{"formula": "SiBSrON glass (22.4 at.% Si, 10.6 at.% B, 9.3 at.% Sr, 33.5 at.% O and 24.3 at.% N)", "xc": "r2SCAN+rVV10", "remark": "a learned potential made the glass", "compressional wave velocity [km s⁻¹]": 5.96, "shear-wave velocity VS [km s⁻¹]": 3.33}
{"formula": "Si-B-O glass (cation ratio Si:B = 82:18)", "xc": "r2SCAN+rVV10", "remark": "a learned potential made the glass; the cells have voids", "compressional wave velocity [km s⁻¹]": 5.50, "shear-wave velocity VS [km s⁻¹]": 3.27}
{"formula": "ThCr2Si2-type Pd₂BaAs₂", "sg": "I4/mmm", "xc": "r2SCAN+D4", "P-wave velocity [km s⁻¹]": 4.03, "shear sound velocity [km s⁻¹]": 2.17, "Debye temp. [K]": 260, "expt.": "Pd2BaAs2 (ThCr2Si2-type tetragonal, I4/mmm): Debye temperature = 137 K (single crystal, calorimetric, specific heat)"}
{"formula": "cubic boron phosphide", "xc": "revPBE+D3", "P-wave velocity [km s⁻¹]": 11.5, "shear sound velocity [km s⁻¹]": 7.49, "Debye temp. [K]": 1086, "expt.": "Debye temperature = 980 K (sphalerite, approximate, low-temperature form)"}
{"formula": "tetraindium triselenide", "sg": "Pnnm", "xc": "revTPSS", "P-wave velocity [km s⁻¹]": 3.08, "shear sound velocity [km s⁻¹]": 1.71, "Debye temp. [K]": 187, "expt.": "longitudinal speed of sound = 3.15 km/s (polycrystal, ultrasonic measurement), transverse speed of sound = 1.81 km/s (polycrystal, ultrasonic measurement), Debye temperature = 198 K (from elastic constants, ultrasonic pulse-echo)"}
{"formula": "boron silicon calcium oxide glass (B₀.₅₂Si₀.₃₅Ca₀.₁₃O₁.₆₁)", "xc": "r2SCAN+rVV10", "remark": "a learned potential made the glass; the cells have voids", "compressional wave velocity [km s⁻¹]": 4.98, "shear-wave velocity VS [km s⁻¹]": 2.85}
{"formula": "indium arsenide", "xc": "revPBE+D3", "P-wave velocity [km s⁻¹]": 3.99, "shear sound velocity [km s⁻¹]": 2.12, "Debye temp. [K]": 230, "expt.": "longitudinal speed of sound = 4.28 km/s, transverse speed of sound = 2.35 km/s, Debye temperature = 249 K (bulk value)"}
{"formula": "hexagonal tantalum diboride", "xc": "revPBE", "P-wave velocity [km s⁻¹]": 6.76, "shear sound velocity [km s⁻¹]": 3.97, "Debye temp. [K]": 621, "expt.": "Debye temperature = 545 K"}
{"formula": "silicon calcium boron oxide glass (Si₀.₅Ca₀.₂₉B₀.₂₁O₁.₆₀₅)", "xc": "r2SCAN+rVV10", "remark": "a learned potential made the glass", "compressional wave velocity [km s⁻¹]": 5.14, "shear-wave velocity VS [km s⁻¹]": 2.87}